chalcopyrite-type ZnGeP2 | PBEsol on HSE06 bands + SOC | orientation-averaged electron mobility at room temperature: 382.8 cm2/V·s | μe,ab (300 K): 330.0 cm2/V·s | μe along c at room temperature: 488.5 cm2/V·s | μp at room temperature (isotropic average): 450.9 cm2/V·s | hole mobility perpendicular to the c axis at room temperature: 420.1 cm2/V·s | c-axis μp at room temperature: 512.6 cm2/V·s [experiment: hole mobility 20 cm²/(V s) (295 K), hole mobility 20 cm²/(V s) (chalcopyrite)]
KBe4As3 in P4/mmm | PBEsol on HSE06 bands + SOC | orientation-averaged electron mobility at room temperature: 106.2 cm2/V·s | μe,ab (300 K): 134.6 cm2/V·s | μe along c at room temperature: 49.24 cm2/V·s | μp at room temperature (isotropic average): 75.28 cm2/V·s | hole mobility perpendicular to the c axis at room temperature: 111.7 cm2/V·s | c-axis μp at room temperature: 2.365 cm2/V·s
Sc2GaAlN4 in #12, at 8 GPa | PBEsol on HSE06 bands + SOC | orientation-averaged electron mobility at room temperature: 409.4 cm2/V·s | μp at room temperature (isotropic average): 203.0 cm2/V·s
Sc2InN3 in #139, +1.5% biaxial strain in the (001) plane | PBEsol on HSE06 bands + SOC (remark: doubtful) | orientation-averaged electron mobility at room temperature: 210.8 cm2/V·s | mean electron mobility in the plane of strain at room temperature: 315.8 cm2/V·s | μe at room temperature (⊥ strained plane): 0.962 cm2/V·s | μp at room temperature (isotropic average): 123.8 cm2/V·s | mean μp within the strained plane at room temperature: 174.7 cm2/V·s | μh (300 K, perpendicular to the strained plane): 21.95 cm2/V·s